Compound  Space group  Case  observed  Theory  Remark  Static dielectric constant κ
Pb2O3  P21/c  at 4 GPa  Pb2O3 (P21/c) at ambient pressure: static permittivity 15 (powder, 300 K, dielectric measurement)  PBEsol  doubtful  30.5
Na1 Rb1 S1  P4/nmm, no. 129  -  -  r2SCAN and r2SCAN+rVV10  -  7.4
K1 Li1 Te2 Zn1  I-4m2, no. 119  -  -  PBEsol  -  12.7
Ag1 As1 S3 Zn1  Cc, no. 9  -  -  r2SCAN  -  11.8
LaIrH6  R-3m  -  -  r2SCAN+D3(BJ)  -  24.8
Cu3 S1 Se3 Ta1  R3m, no. 160  -  -  r2SCAN  -  6.7
LiLa2TaO6  P21/c  -  -  r2SCAN  -  30.5
C₈H₆CdClN₃O₃S  P2₁, no. 4  -  -  r2SCAN and r2SCAN+rVV10  -  4.5